DFT results

BaRhPuO6 (space group P-31c) by r2SCAN => calculated Eg^dir 0.86 eV, bandgap calculated with spin–orbit coupling (SOC) 0.56 eV
Cs2Ce2VSe6 (space group C2/m) by HSE06 => calculated Eg^dir 0.17 eV
arsenic telluride (As2Te3) (space group P2_1/c) by HSE06 => calculated Eg^dir 1.06 eV [measured: band gap = 1.0 eV]
C6H12Cl6N8O2P6 (space group P-1) by HSE06 => calculated Eg^dir 5.56 eV, bandgap calculated with spin–orbit coupling (SOC) 5.52 eV
BaAl2TeO6 (space group C2/c) by HSE06 => calculated Eg^dir 4.68 eV, bandgap calculated with spin–orbit coupling (SOC) 4.63 eV, calculated lowest direct energy gap with spin–orbit effects 4.65 eV
Na2Ag2NpS4 (space group C2/m) by HSE06 => calculated Eg^dir 2.16 eV
AgSbSe (space group Pnma) by HSE06 => calculated Eg^dir 0.63 eV, bandgap calculated with spin–orbit coupling (SOC) 0.48 eV, calculated lowest direct energy gap with spin–orbit effects 0.48 eV
Ba3AgHBrF3 (space group Imm2) by r2SCAN => calculated Eg^dir 2.42 eV
NaYP2S6 (space group P-1) by r2SCAN => calculated Eg^dir 2.98 eV
Ba2Cu3O4F2 (space group I4/mmm) by r2SCAN => calculated Eg^dir 1.15 eV
CsGdMnTe3 (space group Cmcm) by HSE06 => calculated Eg^dir 2.30 eV, bandgap calculated with spin–orbit coupling (SOC) 2.04 eV
CsAg2GaF6 (space group R-3) by HSE06 => calculated Eg^dir 4.30 eV, bandgap calculated with spin–orbit coupling (SOC) 4.19 eV, calculated lowest direct energy gap with spin–orbit effects 4.19 eV
SiSe2 (space group I-42d) by HSE06 => calculated Eg^dir 3.51 eV
cadmium metatantalate (CdTa2O6) (space group P-31m) by HSE06 => calculated Eg^dir 5.05 eV, bandgap calculated with spin–orbit coupling (SOC) 5.04 eV, density 8.18 g/cm3, energy relative to competing phases 22 meV atom⁻¹
BaVF6 (space group C2/m) by r2SCAN+U => calculated Eg^dir 1.42 eV
X2-Y2SiO5 (space group C2/c) by HSE06 => calculated Eg^dir 6.58 eV, bandgap calculated with spin–orbit coupling (SOC) 6.58 eV [measured: optical gap = 6.69 eV (8 K)]
CsMgZn3As2P (space group Pmm2) by r2SCAN => calculated Eg^dir 0.54 eV
CeB12H12 (space group P31c) by HSE06 => calculated Eg^dir 1.11 eV
NaBa3Eu3Si6O20 (space group Ama2) by r2SCAN => calculated Eg^dir 0.49 eV
P4N4Br8 (space group P4_2/n) by HSE06 => calculated Eg^dir 4.45 eV, bandgap calculated with spin–orbit coupling (SOC) 4.39 eV
HgGa4Sb4Te (space group R3m) by HSE06 => calculated Eg^dir 0.47 eV
RbYSeS (space group R3m) by HSE06+D3 => calculated Eg^dir 3.61 eV, bandgap calculated with spin–orbit coupling (SOC) 2.69 eV, density 4.32 g/cm3, energy relative to competing phases 5 meV atom⁻¹
EuAlTaO5 (space group C2/c) by r2SCAN => calculated Eg^dir 0.29 eV, bandgap calculated with spin–orbit coupling (SOC) 0.05 eV
Na3Cr2USe6 (space group C2/m) by HSE06 => calculated Eg^dir 0.51 eV